Computed values

Ag2IrF8 (space group C2/m, #12) by r2SCAN+rVV10 -> average partial charge on silver by Bader partitioning 1.13 e, average partial charge on iridium by Bader partitioning 2.45 e, average partial charge on fluorine by Bader partitioning -0.59 e
Pt2IrO6 (space group C2/m, #12), at T = 300 K by r2SCAN+rVV10 -> median heat-carrier MFP 150 nm, median group speed of heat-conducting phonon modes 4.0 km/s, median phonon scattering time for heat-carrying modes 36 ps
BaP8 (space group P-1, #2), free holes by r2SCAN+SOC (remark: The undoped crystal's own electrons and holes change the coefficient by 10 μV/K or more up to 10¹⁸ per cm³ at 900 K, and the second set's often at heavier doping and lower temperature too. Those values hang on the gap, and on giving electrons and holes the same relaxation time. r2SCAN usually makes a gap too narrow. HSE06 gives these bands a gap of 1.44 eV) -> thermoelectric power (TEP) at 600 K with doping of 1e+18 per cubic centimetre 637 uV/K, thermoelectric power (TEP) at 600 K with doping of 1e+19 per cubic centimetre 439 uV/K, thermoelectric power (TEP) at 600 K with doping of 1e+20 per cubic centimetre 243 uV/K
Mg2MnVO6 (space group P1, #1) by r2SCAN+U and HSE06 -> εs 21.0
EuYbPd2Pb4 (space group Amm2) by DFT (r2SCAN) -> calculated fundamental gap including spin–orbit effects 0.00 eV
TlTaF8 (space group C2/m, #12) by r2SCAN+rVV10 -> mean atomic volume 17.6 Å³ per atom
Ba2SrO3 (space group Immm, #71), hydrogen interstitial (H_i) by r2SCAN with HSE06 band edges -> transition level (1+/1−) above Ev 2.78 eV, transition level (1+/1−) below Ec 0.77 eV
Cs2PdC2 (space group P-3m1) by DFT (r2SCAN) -> Pugh's ductility index (B/G) 2.57, longitudinal wave velocity 3.28 km/s, shear wave velocity 1.66 km/s, mean sound speed 1.86 km/s, Debye characteristic temperature 179 K, minimum lattice thermal conductivity κ_min 0.39 W m-1 K-1
Y6Al2N (space group Fm-3m, #225), (3 1 1) slab by DFT (r2SCAN) -> surface energy σ 1.25 J m⁻²
YRhAs (space group Pnma, #62) by DFT (r2SCAN) -> magnitude of the As quadrupole coupling constant 41.5 MHz, position of the highest-frequency peak in the arsenic NQR spectrum 23.2 MHz
moganite (SiO2) (space group C2/c), +0.5% biaxial strain in the (010) plane by DFT (PBEsol) (remark: without LO-TO splitting) -> highest-frequency Γ mode without LO–TO splitting 1171 1/cm; vs measured: unstrained SiO2 (rutile (stishovite), P42/mnm): highest zone-centre phonon = 967 cm⁻¹ (Raman scattering)
Cu9(PO4)8 (space group P-1, #2) by DFT (r2SCAN) -> mean atomic volume 11.9 Å³ per atom
WAl12 (space group Im-3), Pb substituting for Al, 1 in 24 by DFT (PBEsol) (remark: doubtful) -> substitution energy 1.20 eV
Ti2IrTe6 (space group C2/m, #12) by r2SCAN+rVV10 -> elastic modulus c11 38.3 GPa, elastic modulus c12 16.0 GPa, elastic modulus c13 27.4 GPa, elastic modulus c22 97.0 GPa, elastic modulus c23 15.2 GPa, elastic modulus c33 52.7 GPa
Al20La20O60 glass, nitrogen interstitial (N_i), site-averaged, EF at the VBM, chemical potential referenced to molecular N2 by DFT (r2SCAN) (remark: the same calculation in HSE06 failed its lab check; a learned potential made the glass) -> defect formation energy (q = +1) 1.63 eV, defect formation energy (q = 0) 3.03 eV, defect formation energy (q = -1) 4.87 eV, defect formation energy (q = -2) 7.32 eV, defect formation energy (q = -3) 9.43 eV
Cd2Nb2O7 (space group C2/m, #12) by SOGGA11-X -> calculated band gap 6.79 eV
CaAgZn (space group C2/m) by DFT (r2SCAN) -> worst-axis ρ0λ 17.1 ×10⁻¹⁶ Ω m²
AgZr2(PO4)3 (space group R-3c) by DFT (r2SCAN) -> hydrostatic bulk modulus 117 GPa
Ti3BeC3 (space group P63/mmc) by DFT (PBEsol) -> calculated band gap 0.00 eV
Fe6GaGe (space group P4/mmm, #123) by DFT (r2SCAN) (remark: without LO-TO splitting) -> highest-frequency Γ mode without LO–TO splitting 307 1/cm
ScZrPt4Si2 (space group Amm2) by DFT (r2SCAN) -> density of states at the Fermi level with spin-orbit coupling 0.29 per eV per atom, cohesive energy including spin-orbit coupling 6.10 eV/atom
Ca2Ir5B4 (space group Fmmm, #69) by DFT (r2SCAN) -> B0 203 GPa
K2CoBr2F2 (space group C2/m, #12) by r2SCAN+U -> Vzz at the F nucleus 7.06 ×10²¹ V/m², η of the EFG at F 0.36
ScZr3Os4 (space group Im-3m), spin-orbit: if heavy by the bands' velocities (r2SCAN, with PBEsol's spin-orbit correction) -> Drude plasma energy at the r2SCAN level, with any correction for the spin-orbit interaction 5.11 eV
MnRuSi (space group P-62m, #189), (11-21) slab by DFT (r2SCAN) -> surface energy σ 1.96 J m⁻²
orthorhombic perovskite SrTcO3 (space group Pnma, #62), at T = 300 K by DFT (r2SCAN) -> lattice thermal conductivity κL in the a direction 5.4 W m-1 K-1, κL,b 4.4 W m-1 K-1, LTC along the c-axis 5.0 W m-1 K-1
Li4ErTm3Te8 (space group R-3m) by r2SCAN+rVV10 shifted to the HSE06 gap (remark: 4f levels left out) -> calculated absorption edge offset above Eg 1.29 eV, threshold energy for direct absorption of 10 per micrometer 2.98 eV, direct-transition absorption coefficient α(589 nm) 0.00 per μm, theoretical maximum power conversion efficiency of a 0.5 μm thick solar cell from direct absorption 3.0 %
hafnon (HfSiO4), silicon on the hafnium site paired with a fluorine dopant on an oxygen site (Si_Hf–F_O) by hybrid DFT (HSE06) (remark: shallow levels aren't counted) -> q_max (most positive stable charge) 2 e
WMoSe4 (space group Cmm2, #35), fluorine dopant on a selenium site (F_Se), site multiplicity 4, Wyckoff letter e, coordinates 0 0.12 0.33 by r2SCAN+rVV10 with HSE06 band edges -> PL band width W(300 K) for hole capture by the 0 state 0.34 eV
β-Zn2P2O7 (space group C2/m), holes by r2SCAN+SOC -> thermoelectric power (TEP) at room temperature with doping of 1e+18 per cubic centimetre 567 uV/K, thermoelectric power (TEP) at room temperature with doping of 1e+19 per cubic centimetre 369 uV/K, thermoelectric power (TEP) at room temperature with doping of 1e+20 per cubic centimetre 181 uV/K, thermoelectric power (TEP) at room temperature with doping of 1e+21 per cubic centimetre 50 uV/K
Sr3TeS2 (space group P-3m1, #164) by r2SCAN+rVV10 -> electron effective mass m* 0.40 m_0
I4/mcm Ta2B(101) on I41/amd ScVO4(101) by r2SCAN+rVV10 with HSE06 band edges (remark: this method failed a lab check: a barrier's change between two metals on one substrate) -> Schottky barrier to the conduction band 0.38 eV, Schottky barrier to the valence band 3.76 eV